Simulation summary

[DFT (r2SCAN)] Ag1 Ba1 in Pm3̄m, cubic: volume = 34 Å³ per atom [expt.: Ag1 Ba1 (Pnma): volume = 35.86 Å³/atom (diffraction)]
[DFT (r2SCAN)] BaCu6Ga6 in P4/mbm: theoretical bandgap = 0.0 eV